DFT results

Q: What does r²SCAN give for Re3As7 [Im-3m, #229]?
A: The CV at 50 K is 54 J/(mol K), the CV at 100 K is 148 J/(mol K), the CV at 200 K is 216 J/(mol K), the CV at 298 K is 233 J/(mol K), the CV at 600 K is 245 J/(mol K) and the CV at 1000 K is 248 J/(mol K).
In the lab, it shows a heat capacity of 248.64 J/(mol K) (single crystal, 298.15 K).

Task: estimate the PBEsol+DMFT result for VCr2CoRh4 [I4/mmm, #139] (at a pressure of 3 GPa).
Answer: Sommerfeld coefficient 60.992 mJ/(mol K²)

Task: estimate the PET-OMAD-S (machine-learned potential) result for RuGa2 [I4/mmm, #139].
Answer: lowest zone-center optical phonon frequency (negative if imaginary) 169.8 cm-1, coefficient of linear expansion at 300 K averaged over the three principal axes 11.71 ppm/°C, CTE perpendicular to c at 300 K 6.345 ppm/°C, αc at 300 K 22.44 ppm/°C, Grüneisen constant γ at 300 K 2.075 and isobaric heat capacity Cp at T = 300 K 72.09 J/(mol K)
Experimentally, RuGa2 (Fddd) has a heat capacity of 72.15 J/(mol K) (polycrystal, 300 K, laser flash).

Task: estimate the PET-MAD, harmonic, at constant volume, on a structure that the potential relaxed and DFT didn't result for PtAlNbO6 [Pbcn, #60].
Answer: lattice specific heat Cv at 298 K (harmonic phonons, ML potential) 158.4 J/(mol K)